DFT results

W7Co6 (R-3m, rhombohedral); MACE-MPA-0 (machine-learned potential); volume 13.2 Å³/atom
hexagonal LiO, +4.5% [0001]/[11-20] shear strain; HSE06+BSE; binding energy of the lowest direct exciton 2.553 eV
vertical BiOBr/GaS heterostructure of monolayers; r²SCAN+rVV10; binding energy 11.87 meV/Å²; spacing 3.422 Å; interface dipole -0.014 eV
SrLaInO4 (Pca21, orthorhombic); r²SCAN; volume 15.6 Å³/atom
La3Au5Zn6 (Immm, orthorhombic); r²SCAN; states at the Fermi level 0.46 per eV per atom
SrNH (Pnma), S on N's site; r²SCAN with HSE06 band edges (remark: further charges may be stable); transition level above valence band (+1/-1) 2.52 eV; transition level below conduction band (+1/-1) 0.65 eV
V2MoRh (P4/mmm, tetragonal); r²SCAN; electrons per atom (filled shells, V 3d) 3.8; band centre from the Fermi level (filled shells, V 3d) -2.29 eV; electrons per atom (filled shells, Mo 4d) 5.4; band centre from the Fermi level (filled shells, Mo 4d) -2.67 eV; electrons per atom (filled shells, Rh 4d) 8.3; band centre from the Fermi level (filled shells, Rh 4d) -3.56 eV
TlGa3(BO3)4 (P2/c, monoclinic); HSE06; calculated band gap 4.43 eV
La3Os2O10 (C2/m, monoclinic), (111)-oriented surface, top layer a half-occupied layer of O, then O, O, La, OsO, O and O, from the bulk band edges; r²SCAN; surface electron affinity 4.88 eV
Y5AsSe4 (Immm, orthorhombic); r²SCAN; shear modulus 42.1 GPa; Young's modulus 108 GPa; Poisson ratio 0.28; density 5.77 g/cm³; hydrostatic bulk modulus 83.6 GPa; universal anisotropy index 2.3
KCu4S3 (P4/mmm, tetragonal), (100)-oriented surface, top layer a half-occupied layer of Cu2S2, then KCu2S; r²SCAN; surface energy 0.45 J/m2
Ba2CeThO6 (P21/c); r²SCAN shifted to the HSE06 gap with spin–orbit coupling; refractive index at 589 nm (perpendicular to the ab plane) 2.02; refractive index at 589 nm (along b) 2.02; refractive index at 589 nm (along a) 2.04
ordered In0.2Al0.8P0.2Sb0.8 (I-4, tetragonal), under 1.5 GPa pressure; M05; calculated band gap 2.50 eV
MnIn2AlSe6 (C2/c, monoclinic); r²SCAN+rVV10; magnetic moment 0.40 μB/atom
BiCoS (P213); r²SCAN; quadrupole coupling size (Co) 16.7 MHz; highest NQR line (Co) 3.59 MHz; field gradient Vzz (S) 1.11 ×10²¹ V/m²; field gradient's asymmetry (S) 0.00; quadrupole coupling size (S) 1.86 MHz; highest NQR line (S) 0.928 MHz
ScNbMn4 (R3m, rhombohedral), (02-21)-oriented surface; r²SCAN+rVV10; surface energy 2.05 J/m2
Ca2Au3Ga4Sn (P-4m2, tetragonal); r²SCAN; permittivity at 633 nm (ε1) -3.0; permittivity at 633 nm (ε2) 20
SrS3O9 (C2); HSE06; volume 17.9 Å³/atom
PtGe2O4 (P21/c, monoclinic); GW (G0W0@HSE06); onset of strong absorption (10 per μm) 3.280 eV; reflectance at 589 nm 18.71 %; refractive index at 589 nm 2.525; extinction coefficient at 589 nm 0.000; refractive index at 193 nm 2.520; extinction coefficient at 193 nm 0.971
Y4MgIr (F-43m, cubic); r²SCAN; unscreened plasma energy of free electrons 1.35 eV; lowest plasmon 12.14 eV; sunlight absorbed by an opaque piece 42 %; daylight through a 10 nm film 23 %; mean interband ε2 from 800 to 2500 nm 36
SrMoO3 (Imma), +0.75% uniaxial strain along [001]; HSE06 (remark: doubtful); calculated band gap 0.00 eV
LaScIn2 (Fm-3m, cubic); r²SCAN; reflectance (450 nm) 62 %; reflectance (550 nm) 54 %; reflectance (633 nm) 59 %; reflectance (650 nm) 60 %
KMgAlH6 (P312, trigonal); r²SCAN; electron effective mass 0.51 m_e
Rb3V5O14 (P31m, trigonal); r²SCAN; strongest Raman line 710 cm-1; strongest Raman line percent of area 13; strongest Raman line efficiency 330 ×10⁻⁹ per cm per sr; total Raman efficiency 2600 ×10⁻⁹ per cm per sr; mean electronic permittivity 4.03
TiAl3-type NbGa3, +1.6% [001] uniaxial strain; GGA-PBEsol; volume 15.6 Å³/atom [lab value: unstrained NbGa3 (I4/mmm): volume = 15.65 Å³/atom (293 K, diffraction)]
C12H18N4O (P-1, triclinic); r²SCAN+rVV10; energy above hull 176 meV/atom; cohesive energy 4.59 eV/atom; density 1.35 g/cm³
Mg2Sc6CO (Fm-3m); HSE06; formation energy -0.88 eV/atom
ordered Mg0.5Hg0.5S (P3m1, trigonal), Vac_Mg; r²SCAN with HSE06 band edges (remark: further charges may be stable); unpaired electrons (charge +2) 0.00; unpaired electrons (charge -1) 1; unpaired electrons (charge -2) 0.00
ScCu (Pnma, orthorhombic); r²SCAN; volume 17.6 Å³/atom [lab value: ScCu (Pm-3m): volume = 17.26 Å³/atom (diffraction)]
ScMgIn (P63/mmc, hexagonal); r²SCAN; bulk modulus 62 GPa
NaH, H vacancy migration, rock-salt, q = +1; CCSD(T) embedded in RPA+; migration barrier (one hop, over the shortest distance, 3.39 Å) 0.50 eV
Bi16Ti15MoO56 (P-1); r²SCAN (remark: the magnetic order is undecided); magnetic moment 0.02 μB/atom